Calculated properties

Mg2Co3Ga in R-3m was studied in PBEsol, where its lowest zone-centre optic mode frequency (negative when imaginary) equals 145.8 cm⁻¹.

Er6CoBr10 in P-1 (at 600 kelvin) was studied in r2SCAN+rVV10, where its median free path of the heat carriers equals 13 nm, its v_median of heat-carrying phonons equals 1.5 km/s and its median lifetime of heat-carrying phonons equals 7.5 ps.

VFeF6 in R-3 ((0001) in-plane biaxial strain of -1%) was studied in HSE12, where its magnetic moment equals 0.38 μ_B/atom.

Ba(O2)5 in P4/mmm was studied in r2SCAN+rVV10, where its VB1–VB2 splitting in the spin channel of the VBM equals 0.62 eV.

Mn2FeIr2CoGa2 in P-4m2 was studied in HISS, where its largest local magnetic moment (spin contribution) equals 4.150 μ_B.

As measured, KF (Fm-3m) has a Debye temperature of 336 K (from elastic constants at 4.2 K). Within r2SCANh, rock-salt potassium fluoride is found to have a Debye temp. of 334 K.

B2 ErCd was studied in r2SCAN, where its shear modulus equals 31.9 GPa, its Young's modulus E equals 82.4 GPa, its Poisson's coefficient ν equals 0.29, its theoretical density equals 9.28 g/cm³, its K equals 65.6 GPa and its universal elastic anisotropy index equals 1.7.

Within r2SCAN+rVV10 with HSE06 band edges, a phosphorus interstitial (P_i) in Sr3ScP3 in P2_1/c (remark: further charges may be stable) is found to have an emission FWHM at room temperature for electron capture in charge state +3 of 0.45 eV.